DFT results

Task: estimate the r²SCAN with independent particles and HSE06's gap, at 589 nm result for AcCl3 (space group P63/m) (gap: HSE06, wavelength: 589, thickness: 500).
Answer: refractive index n at 589 nm (below the direct band gap) 1.84 and refractive-index anisotropy Δn at 589 nm (when below the direct energy gap) 0.032

Q: What does WC give for NaBi (space group P4/mmm) (remark: doubtful: the k-mesh, or the interpolation on it, may be too coarse)?
A: The electronic density of states near the Fermi level (within about 0.2 eV) is 0.385 states/eV per atom.

Task: estimate the DFT (r2SCAN) result for WMnCo$_{2}$ (space group Fm$\bar{3}$m).
Answer: bulk modulus K 228 GPa

Task: estimate the DFT (r2SCAN) result for KTl$_{2}$CrF$_{6}$ (space group Fm$\bar{3}$m).
Answer: V/N 17 Å3/atom

Task: estimate the r²SCAN+U result for MnHfF6 (space group Cmcm) (remark: the magnetic order is undecided).
Answer: magnetization M 0.0 μ_B/atom

Task: estimate the DFT (r2SCAN) result for HfTiN2 (space group I41/amd).
Answer: formation energy per atom -1.9 eV/atom

Q: What does DFT-LDA give for C15 CaIr$_{2}$ (space group Fd$\bar{3}$m)?
A: The electronic density of states near the Fermi level (within about 0.2 eV) is 0.916 states/eV per atom.

Task: estimate the LDA (VWN)+SOC result for ScAg2Mg (space group Fm-3m) (on the lattice of ScAg2Al).
Answer: calculated VBM–CBM gap 0.0 eV

Task: estimate the PBE+D3(BJ) result for a 2D slab of Bi$_{4}$Sb$_{2}$Te$_{9}$ (space group C2/m) (2-layer).
Answer: cleavage energy 0.4 J/m^2

Task: estimate the r²SCAN+rVV10 result for RhSCl (space group P2/m).
Answer: ρ$_{calc}$ 5.09 g/cc and E$_{coh}$ 3.95 eV/atom

Task: estimate the PET-OMAD result for TiTaW$_{2}$ (space group Fm$\bar{3}$m).
Answer: isochore slope dP/dT at 300 K computed with a machine-learned force field 4.24 MPa/K

Task: estimate the DFT (PBEsol) result for Nb$_{2}$HfC (space group P6$_{3}$/mmc).
Answer: wavenumber of the lowest-lying optical phonon at the Brillouin zone centre (negative if imaginary) -58.75 cm^-1

Task: estimate the hybrid DFT (HSE06) result for KUO$_{3}$ (space group Pm$\bar{3}$m).
Answer: calculated direct band gap 3.77 eV and ρ$_{calc}$ 6.84 g/cc

Q: What does DFT (PBE) give for rock salt SrS (space group Fm$\bar{3}$m) (under uniaxial strain of +1% in the [001] direction) (remark: doubtful)?
A: The m$_{e}$* is 0.40 m_0.

Task: estimate the r²SCAN+rVV10 result for TiTa$_{2}$W (space group Fm$\bar{3}$m).
Answer: ρ$_{calc}$ 14.53 g/cc, E$_{coh}$ 7.51 eV/atom and DOS at E$_{F}$ 1.106 per eV per atom

In experiments on CeRhAs (Pnma), the bulk modulus is 70 GPa (250 K, synchrotron powder XRD in a diamond anvil cell to 2.5 GPa).
Task: estimate the DFT (r2SCAN) result for CeRhAs (space group P6$_{3}$mc).
Answer: bulk modulus K 124 GPa

Q: What does DFT (PBEsol) give for GeSi3O8 (space group P-4m2)?
A: The m$_{e}$* is 0.59 m_0.

Task: estimate the DFT (r2SCAN) result for Cu2TiS4 (space group P-3m1).
Answer: formation energy per atom -0.8 eV/atom

Q: What does r²SCAN with independent particles and HSE06's gap, where absorption reaches 1 per μm give for ZnPdTeO6 (space group P312) (gap: HSE06, wavelength: 589, thickness: 500) (remark: by direct transitions alone, 0.36 eV above the indirect gap)?
A: The photon energy at which the absorption coefficient reaches 1 μm⁻¹ is 3.51 eV.

Q: What does WC give for B2 AuZn (+1% axial strain along [111] at fixed cross-section)?
A: The basal-plane ρλ is 8.175 10⁻¹⁶ Ω m² and the ρ$_{0λ}$ along c is 8.066 10⁻¹⁶ Ω m².

Q: What does DFT (r2SCAN) give for Li$_{2}$YIO$_{6}$ (space group R$\bar{3}$)?
A: The ρ$_{calc}$ is 4.68 g/cc, the E$_{compound}$ − E$_{competing}$ phases is -9 meV/atom and the E$_{coh}$ is 4.47 eV/atom.

Task: estimate the r²SCAN+rVV10 result for CaTl$_{2}$ (space group P6$_{3}$/mmc).
Answer: ρ$_{calc}$ 8.81 g/cc, E$_{compound}$ − E$_{competing}$ phases 1 meV/atom, E$_{coh}$ 2.69 eV/atom and DOS at E$_{F}$ 0.21 per eV per atom

Task: estimate the PET-OMAD-S (machine-learned potential) result for TaWGe$_{2}$Si$_{2}$ (space group Cm).
Answer: G$_{VRH}$ 130.0 GPa and aggregate Young's modulus Y (VRH) 314.1 GPa

Q: What does r²SCAN+rVV10 give for TiO(C2O4) (space group Immm)?
A: The V/N is 12 Å3/atom.

Task: estimate the DFT (PBE) result for antifluorite Li$_{2}$Se (under uniaxial strain of -1% in the [111] direction).
Answer: strain energy E$_{s}$ 0.430 meV/atom and uniaxial stress σ (positive in tension) -0.664 GPa

Q: What does hybrid DFT (HSE06) give for ZrBrCl (space group P$\bar{3}$m1)?
A: The calculated VBM–CBM gap is 1.0 eV.

Task: estimate the DFT (PBE) result for FePCl (space group Pmn2$_{1}$).
Answer: Debye temperature from elastic constants 478.1 K

Q: What does r²SCAN+rVV10 give for cesium hexachlorouranate(IV) (space group P-3m1, #164)?
A: The bulk modulus K is 18 GPa.

Q: What does DFT (r2SCAN) give for NaWO$_{3}$ (space group Im$\bar{3}$)?
A: The ρ$_{calc}$ is 7.37 g/cc, the E$_{compound}$ − E$_{competing}$ phases is -2 meV/atom, the E$_{coh}$ is 5.81 eV/atom and the DOS at E$_{F}$ is 0.21 per eV per atom.

Task: estimate the DFT (PBE) result for LaGeTe (space group P4/nmm).
Answer: ρ$_{calc}$ 6.46 g/cc, E$_{compound}$ − E$_{competing}$ phases 176 meV/atom, E$_{coh}$ 4.41 eV/atom and DOS at E$_{F}$ 0.85 per eV per atom

Task: estimate the DFT (r2SCAN) result for KCoFeS2 (space group C222).
Answer: ρ$_{calc}$ 3.86 g/cc, E$_{compound}$ − E$_{competing}$ phases 62 meV/atom and E$_{coh}$ 4.01 eV/atom

Measurements on LiZnPS4 (I-4) find a volume of 20.96 Å³/atom (diffraction).
Q: What does DFT-LDA give for LiZnPS4 (space group I-4)?
A: The V/N is 20 Å3/atom.